Calculated properties

zinc scandium aluminum oxide Zn3ScAlO6 in #160; r2SCAN, static, by perturbation theory; static SHG coefficient d for parallel polarizations in the optimal direction: 1.16 pm/V; static powder SHG coefficient: 0.93 pm/V
cubic double perovskite WZnBa2O6; GGA-PBEsol; volume per atom: 13.2 Å³ per atom; vs lab value: volume 13.37 Å³/atom (diffraction)
gold phosphide Au2P3 in #12, +0.8% axial strain in the [010] direction; GGA-PBEsol; volume per atom: 18.8 Å³ per atom; vs lab value: unstrained Au2P3 (C2/m): volume 18.77 Å³/atom (diffraction)
LuTh2Al6 in P6/mmm; GGA-PBE; calculated band gap Eg: 0.00 eV